* ScAlGe in P4/nmm, (100) surface, 7.7 Å film: HISS calculated band gap 0.00 eV
* Ga<sub>3</sub>Ir<sub>2</sub>Ru in Cmmm: r²SCAN resistivity times mean free path along worst axis 17.1 ×10⁻¹⁶ Ω m²
* AgPt<sub>5</sub>Sc<sub>4</sub> in P4/mmm: r²SCAN interband ε2 (0.5 eV) 37, interband ε2 (0.75 eV) 32, interband ε2 (1 eV) 27, interband ε2 (1.25 eV) 18, interband ε2 (1.5 eV) 13, interband ε2 (2 eV) 11
* BaSc4S6 in Cmcm: r²SCAN resistivity times mean free path along worst axis 102 ×10⁻¹⁶ Ω m²
* InTlCs<sub>2</sub>Cl<sub>4</sub> in P2/m: r2SCAN+rVV10 field gradient Vzz (Tl) 3.47 ×10²¹ V/m², field gradient's asymmetry (Tl) 0.01, field gradient Vzz (In) 1.20 ×10²¹ V/m², field gradient's asymmetry (In) 0.02, quadrupole coupling size (In) 22.3 MHz, highest NQR line (In) 3.72 MHz
* Ta-terminated tantalum nitride (10−11) (tungsten carbide type)–molybdenum (110) interface: r2SCAN+rVV10 work of separation 4.51 J/m², work of adhesion (at most twice the metal's surface energy) 4.51 J/m², contact angle 70.2 degrees, spacing 2.36 Å
* hexagonal CaAgAs (0001) covered by trigonal hafnium ditelluride (0001): r2SCAN+rVV10 shortest distance across 3.16 Å, interface dipole 2.32 eV
* MnCoO<sub>4</sub> in Pmc2<sub>1</sub>, for T = 300 K: r2SCAN+U+rVV10 lattice thermal conductivity within one 100 nm grain (a) 87 W/(m K), lattice thermal conductivity within one 100 nm grain (b) 79 W/(m K), lattice thermal conductivity within one 100 nm grain (c) 2.2 W/(m K)
* NaTlGa2Cl8 in R-3: r2SCAN+rVV10 field gradient Vzz (Ga) -0.36 ×10²¹ V/m², field gradient's asymmetry (Ga) 0.00, quadrupole coupling size (Ga) 1.50 MHz, highest NQR line (Ga) 0.749 MHz
* Al<sub>3</sub>GaAu<sub>2</sub>Ca<sub>2</sub> in Cm: r²SCAN interband ε2 (0.5 eV) 37, interband ε2 (0.75 eV) 29, interband ε2 (1 eV) 18, interband ε2 (1.25 eV) 18, interband ε2 (1.5 eV) 19, interband ε2 (2 eV) 23
* Ir<sub>2</sub>Ni<sub>6</sub>Mn in P-1: r²SCAN calculated band gap with spin-orbit coupling 0.00 eV
* CaCrP2O7 in P-1: r2SCAN+U volume 12.1 Å³ per atom [expt.: volume 11.85 Å³/atom (diffraction)]